Computed values

Calculations on aluminum nitride (AlN) (space group R3m) (+1.6% [0001] uniaxial strain) with DSH yield a calculated direct gap E_g,dir of 6.448 eV. Experimentally, AlN (F-43m) has a smallest direct gap of 5.93 eV (film, spectroscopic ellipsometry).
Calculations on As₄Ga₄SZn (space group R3m) with HSE06 yield a calculated E_g^dir of 1.35 eV, a calculated energy gap including spin-orbit interaction of 1.23 eV, a mass density of 5.00 g/cm^3 and a decomposition energy (negative if stable) of 21 meV/atom.
Calculations on intermetallic Mg₃FePt₁₂ (space group P4/mmm) with r²SCAN yield a shear modulus of elasticity of 88.3 GPa, an E of 233 GPa, a Poisson's ratio of 0.32, a mass density of 17.1 g/cm^3, a bulk modulus of 215 GPa and a Ranganathan–Ostoja-Starzewski anisotropy index of 0.46.
Calculations on gold tin fluoride (Au₂SnF₈) (space group P1̄) with r²SCAN+rVV10 yield a shear modulus of elasticity of 15 GPa and an E of 39 GPa.
Calculations on V6AuSb (space group Pm-3) with r²SCAN (remark: With all its spins parallel, the crystal lies 45 meV per spin above this order in r2SCAN, which is far less than in the model. So its spins don't follow the model, and none of these values can be relied on) yield a Curie–Weiss θ of -1410 K.
Calculations on ordered Cd₀.₆Hg₀.₄S₀.₈Te₀.₂ (space group Imm2) with HSE06 yield a mean atomic volume of 27.5 Å^3/atom.
With HSE06, we obtain for Ba6Pb2NF (space group Fm-3m) a calculated energy gap including spin-orbit interaction of 0.00 eV.
Calculations on BrPtTe₂ (space group C2/m) with r²SCAN+rVV10 yield a ρλ product along the least favorable axis of 26.0 ×10⁻¹⁶ Ω m².
With r²SCAN+rVV10, we obtain for cubic hafnium carbide (100)/tetragonal bismuth oxytelluride (103) (remark: this method failed a lab check: work of separation) an ideal work of separation of 1.11 J m⁻².
Calculations on intermetallic ThNiIn (space group P6̄2m) with r²SCAN yield an elastic stiffness C11 of 144 GPa, an elastic stiffness C12 of 57.5 GPa, an elastic stiffness C13 of 97.5 GPa, an elastic stiffness C33 of 151 GPa and an elastic stiffness C44 of 56.0 GPa.
Calculations on intermetallic Ti₂Pt₃ (space group C2/m) with AM05+SOC yield a N(E) within ~0.2 eV of E_F of 0.842 states/eV per atom.
With r²SCAN, we obtain for calcium palladium cadmium carbide (CaPd₆CdC) (space group F4̄3m) a mass density of 9.70 g/cm^3, an E_coh per atom of 4.28 eV per atom and a N(E_F) of 0.13 per eV per atom.
With r²SCAN+D3(BJ), we obtain for a (010)-oriented intermetallic CaPd₂Sn surface (space group Pmmn) (10.2 Å thick layer) a specific surface energy of 1.39 J m⁻².
Calculations on intermetallic TaRuNiCu (space group Pmmm) (constrained to the TaRuPtCu lattice) with PBEsol yield a net spin moment of 0.00 μB/atom.
With r²SCAN, we obtain for intermetallic Ni₅CuIn₂ (space group Pbam) a magnetisation μ_0M of 0.079 T and a degree of spin polarisation at the Fermi energy of -56 %.
Calculations on CsNaSeCl6 (space group P312) with r²SCAN+rVV10 yield an n-type DOS effective mass of 7.2 mₑ, an effective density of states in the conduction band at 300 K of 4.8e+20 cm^-3, an energy offset of the second conduction band from the first of 0.00 eV, a valence-band hole effective mass of 14 mₑ, a hole DOS mass m_dh of 14 mₑ and a valence band effective density of states N_v at 300 K of 1.3e+21 cm^-3.